Q: What does vdW-DF2 give for NbHf$_3$C$_4$ (Pmmm, No. 47)?
A: The mean atomic volume is 12.8 Å^3/atom.

Task: estimate the HISS result for Hf4Mn (I4/m).
Answer: mean atomic volume 20.2 Å^3/atom

Task: estimate the r2SCAN result for Ba2CrRuO6 (P63mc, #186).
Answer: mean atomic volume 13.7 Å^3/atom

Task: estimate the r²SCAN+rVV10 result for Cs$_2$PS$_5$ (P-1, No. 2).
Answer: mean atomic volume 30.6 Å^3/atom

Q: What does HSE06 give for KO (Cmce, No. 64) (under uniaxial strain of -1.5% in the [100] direction)?
A: The mean atomic volume is 19.1 Å^3/atom.
When unstrained KO (Cmce) is measured, the volume is 19.10 Å³/atom (diffraction).

Q: What does r²SCANh give for Si$_2$BP (I-42d, No. 122)?
A: The mean atomic volume is 15.1 Å^3/atom.

Q: What does r²SCAN+rVV10 give for Cs$_2$LiAlAs$_2$ (Ibam, No. 72)?
A: The mean atomic volume is 28.4 Å^3/atom.

Q: What does r²SCAN+rVV10 give for K$_2$TaI$_2$Br$_4$ (P-1, No. 2)?
A: The mean atomic volume is 34.0 Å^3/atom.

Task: estimate the r2SCAN result for CeGdPt$_6$ (P4/mmm, No. 123).
Answer: mean atomic volume 17.6 Å^3/atom

Task: estimate the PBEsol result for SrHfNiAs$_2$ (I-4m2, No. 119).
Answer: mean atomic volume 20.9 Å^3/atom

Task: estimate the r²SCAN+rVV10 result for Na$_2$Mo$_6$Se$_3$S$_3$ (P31m, No. 157).
Answer: mean atomic volume 20.7 Å^3/atom

Q: What does r2SCAN give for MgZr$_4$C$_3$ (R-3m, No. 166)?
A: The mean atomic volume is 16.0 Å^3/atom.

Q: What does r2SCAN give for CoPd$_3$ (P6$_3$/mmc, No. 194)?
A: The mean atomic volume is 14.2 Å^3/atom.

Task: estimate the BEEF-vdW result for wittichenite (BiCu$_3$S$_3$).
Answer: mean atomic volume 20.5 Å^3/atom
Experiment gives it a volume of 19.26 Å³/atom (diffraction).

Task: estimate the r2SCAN result for LiBC$_4$N$_4$ (P-43m, No. 215).
Answer: mean atomic volume 16.6 Å^3/atom

Task: estimate the MS0 result for D022 NbAl$_3$ (I4/mmm, No. 139).
Answer: mean atomic volume 15.8 Å^3/atom

Task: estimate the r²SCAN+U+rVV10 result for C$_4$H$_8$CoO$_7$ (P-1, No. 2).
Answer: mean atomic volume 9.1 Å^3/atom
In experiments on it, the volume is 9.49 Å³/atom (167 K, diffraction).

Task: estimate the r²SCAN+rVV10 result for Hg2TeSe (Cmmm).
Answer: mean atomic volume 33.5 Å^3/atom

Task: estimate the r2SCAN result for Ca(OH)At (C2/m, No. 12).
Answer: mean atomic volume 22.4 Å^3/atom

Task: estimate the r²SCAN+rVV10 result for Sm$_3$TmO$_6$ (R-3, No. 148).
Answer: mean atomic volume 15.6 Å^3/atom

Q: What does r2SCAN give for Hf2Pd3In (Cmmm)?
A: The mean atomic volume is 18.1 Å^3/atom.

Q: What does SevenNet-0 (machine-learned potential) give for Hf2TaGe2 (P4/mbm)?
A: The mean atomic volume is 18.1 Å^3/atom.

Task: estimate the r²SCAN+SOC result for Mg4SSeTe2 (Amm2).
Answer: mean atomic volume 28.8 Å^3/atom

Task: estimate the HISS result for Sn$_2$CdS$_3$ (I4/mmm, No. 139).
Answer: mean atomic volume 23.8 Å^3/atom